Computed values

HSE06@PBE run on TlI (Cmcm), sheet, 1 layer finished: VBM depth below vacuum = 5.69 eV; vs lab value: TlI (Cmcm): surface ionisation energy 5.6 eV (photoelectric emission)
HSE06@PBE run on fluorite-type strontium fluoride, (110) slab, 4.1 Å slab finished: VBM depth below vacuum = 8.87 eV; vs lab value: SrF2 (Fm-3m): surface ionisation energy 10.96 eV (printed as work function, Fermi energy plus half the gap)
PBE run on HfZr2S6, ultrathin sheet finished: VBM depth below vacuum = 6.44 eV
PW91 run on lutetium trifluoride (P-3m1, #164), (11-20) slab, 7.7 Å slab finished: VBM depth below vacuum = 8.30 eV
PBE+SOC run on gallium(II) selenide (P6_3/mmc, #194), (11-20) slab, 7.7 Å slab finished: VBM depth below vacuum = 5.00 eV; vs lab value: GaSe (P-6m2): surface ionisation energy 5.4 eV (ultraviolet photoemission in ultrahigh vacuum)
MS2 run on Zr3Se2S4, sheet finished: VBM depth below vacuum = 6.44 eV
revPBE+D3(BJ) run on Cu3In2AlO6 (C2/m, #12), (100) slab, 14.1 Å slab finished: VBM depth below vacuum = 5.61 eV
LDA run on TiGe2O6 (C2), (001) surface, 5.8 Å film finished: VBM depth below vacuum = 7.25 eV
PBEsol run on m-zirconium oxide, (001) slab, 7.8 Å slab finished: VBM depth below vacuum = 7.16 eV
r²SCAN run on Ga6TeSe5, ultrathin sheet (remark: doubtful) finished: VBM depth below vacuum = 5.81 eV
r²SCAN run on SnSi2Ge3 (P3m1, #156), (11-20) slab, film thickness: 8.1 Å, termination: H finished: VBM depth below vacuum = 4.67 eV
LDA run on TiS3 (P21/m), sheet, 1 layer finished: VBM depth below vacuum = 5.54 eV